1. monoclinic HfSe$_2$SnTe$_2$ [C2], -0.75% [100] uniaxial strain: r2SCAN harmonic average of the effective mass of holes over crystal directions 0.674 m_0
2. β1-Cu3Al [Fm-3m], +2.4% biaxial strain in the (001) plane, other dimensions held: AM05 electronic density of states near the Fermi level (within about 0.2 eV) 0.272 states/eV per atom, mean magnitude of the group velocity on the Fermi surface 11.75 10⁵ m/s, strain energy per atom 11.50 meV atom⁻¹, mean in-plane stress σ$_∥$ (positive = tensile) 6.377 GPa
3. rhombohedral BLi$_3$O$_3$ [R3]: r2SCAN E$_{hull}$ (compound itself excluded from the hull) 71 meV atom⁻¹
4. trigonal RhTe$_2$Tl [P$\bar{3}$m1]: r2SCAN intrinsic resistivity at 300 K 63.9 μΩ cm
5. hexagonal Sc$_5$Tl$_3$ [P6$_3$/mcm]: PBE net spin moment 0.00 μB per atom
6. orthorhombic FeGaO$_3$: r2SCAN maximum on-site magnetic moment 3.73 μB, saturation magnetisation μ_0M_s 0.00 T, lowest energy among non-FM spin configurations, referenced to FM -246 meV per magnetic atom; vs experimental value: ordered moment 3.9 μB (Pc2_1n, for Fe, Fe1 site), saturation moment per atom 0.09 μB (orthorhombic Pc2_1n, ceramic, 5 K, vibrating sample magnetometry)
7. monoclinic In$_2$MnNiO$_6$ [P2$_1$/c]: r2SCAN+U D$_{calc}$ 7.00 g/cc, E$_{hull}$ (compound itself excluded from the hull) 43 meV atom⁻¹
8. Li2MoO3(TeO3) [R3]: r2SCAN+rVV10 net spin moment 0.00 μB per atom
9. rhombohedral GeI$_2$La$_2$ [R$\bar{3}$m]: r2SCAN+D4 cell volume per atom 38.1 Å³ per atom; vs experimental value: volume 37.51 Å³/atom (diffraction)
10. Li2UF8 [P-1], no spin: r2SCAN+rVV10 shear modulus μ 18 GPa, tensile modulus 46 GPa
11. trigonal Os$_4$YbZr [P$\bar{3}$m1]: r2SCAN net spin moment 0.00 μB per atom
12. Cs3Bi [Fm-3m]: GLLB-SC conduction-band effective mass 0.20 m_0
13. tetragonal Cu$_2$LiTi [P4/nmm]: r2SCAN formation energy from the elements -0.04 eV per atom
14. orthorhombic CoH$_2$O$_3$ [P2$_1$2$_1$2$_1$]: r2SCAN+U+rVV10 net spin moment 0.00 μB per atom
15. tetragonal AlF$_4$Tl [I4/mcm]: r2SCAN high-frequency dielectric constant ε$_∞$ 2.74, frequency of the lowest Γ-point optical mode -55 cm-1, max. Gamma-point phonon frequency (incl. LO/TO splitting) 758 cm-1
16. BaPd2As2 [P4/mmm]: r2SCAN, from the optical spectrum intraband plasma frequency 4.23 eV
17. trigonal LaO$_3$Y [P3m1], superlattice with 1/1 periodicity: PBE highest Gamma-point phonon wavenumber of the calculated cell 478.7 cm-1
18. orthorhombic Co$_3$Mg$_2$Ni [Cmcm]: r2SCAN maximum on-site magnetic moment 1.84 μB, saturation magnetisation μ_0M_s 0.76 T, absolute DOS spin polarization at E$_F$ 56 %, lowest energy among non-FM spin configurations, referenced to FM 17 meV per magnetic atom
19. rhombohedral CdLi$_2$Pb [R$\bar{3}$m]: r2SCAN D$_{calc}$ 6.97 g/cc, E$_{hull}$ (compound itself excluded from the hull) 22 meV atom⁻¹, cohesion energy 2.04 eV per atom, D(E$_F$) 0.28 per eV per atom
20. tetragonal O$_8$Re$_2$Sr [P4/nnc]: r2SCAN ε$_s$ 4.5
21. trigonal Na$_2$OS [P31m]: PBE0@PBE theoretical E$_g$^dir 3.624 eV
22. tetragonal P$_4$S$_4$Si [P$\bar{4}$]: optB86b-vdW formation energy from the elements -0.18 eV per atom
23. monoclinic B$_2$CN$_2$ [Cm]: r2SCAN+rVV10 with independent particles and HSE06's gap, where absorption reaches 1 per μm (remark: by direct transitions alone, 0.05 eV above the indirect gap) E(α = 1 μm⁻¹) 2.15 eV
24. ReSe₄W [Cm, #8], two-dimensional crystal, 1 ML: PBE+D3(BJ) energy of cleavage 0.58 J m⁻²
25. orthorhombic GeHf$_3$O$_8$ [Pca2$_1$], compare: mixture: LDA theoretical LDA band gap 3.60 eV
26. ordered Hf$_{0.5}$Zr$_{0.5}$O$_2$ [Pmmn], (100)-oriented surface, 7.1 Å slab: BLYP theoretical E$_g$^dir 3.550 eV
27. monoclinic CoMn$_2$NaO$_6$ [Cm]: PBE D$_{calc}$ 4.36 g/cc, cohesion energy 4.78 eV per atom, D(E$_F$) 0.54 per eV per atom
28. monoclinic NaO$_5$SbTi [Cc]: HSE06 theoretical smallest valence-to-conduction band separation at the same k-point 4.09 eV
29. tetragonal LaO$_2$TeY [P4/nmm], temperature: 300: r2SCAN+rVV10 proportion of heat-carrying phonon scattering due to four-phonon interactions in an r2SCAN BTE calculation at 300 K 9 %, cutoff MFP giving half of the total lattice thermal conductivity at 300 K by the BTE with the r2SCAN meta-GGA 12.2 nm
30. tetragonal Al$_3$Cs$_2$F$_{13}$Rb$_2$ [P4/mmm]: r2SCAN D$_{calc}$ 4.14 g/cc, E$_{hull}$ (compound itself excluded from the hull) 40 meV atom⁻¹, cohesion energy 4.81 eV per atom
31. tetragonal GeLaTe [I4/mmm]: PBE D$_{calc}$ 6.55 g/cc, E$_{hull}$ (compound itself excluded from the hull) 163 meV atom⁻¹, cohesion energy 4.42 eV per atom, D(E$_F$) 0.69 per eV per atom
32. tetragonal Cs$_2$O$_{12}$SrV$_4$ [P4/mmm], +3% axial strain along [001] at fixed cross-section: r2SCAN theoretical band gap E$_g$ 2.93 eV